Simulation summary

Compound; Space group; Theory; Result; experiment
NiSi2 on Si(001), with segregated Te; -; r2SCAN; interface energy 1.02 J/m²; -
A-site-ordered perovskite BaLaCo2O6; -; r2SCAN+U; net moment 0.0 μB per atom; saturation moment per atom 0.4 μB (5 K, SQUID magnetometry)
Rb2PdCr2Te4; Fmmm; HSEsol; theoretical band gap 1.3 eV; -
SmPd2Al3; P6/mmm; r2SCAN; "quadrupole coupling size (Al) 6.82 MHz; highest NQR line (Al) 1.97 MHz"; -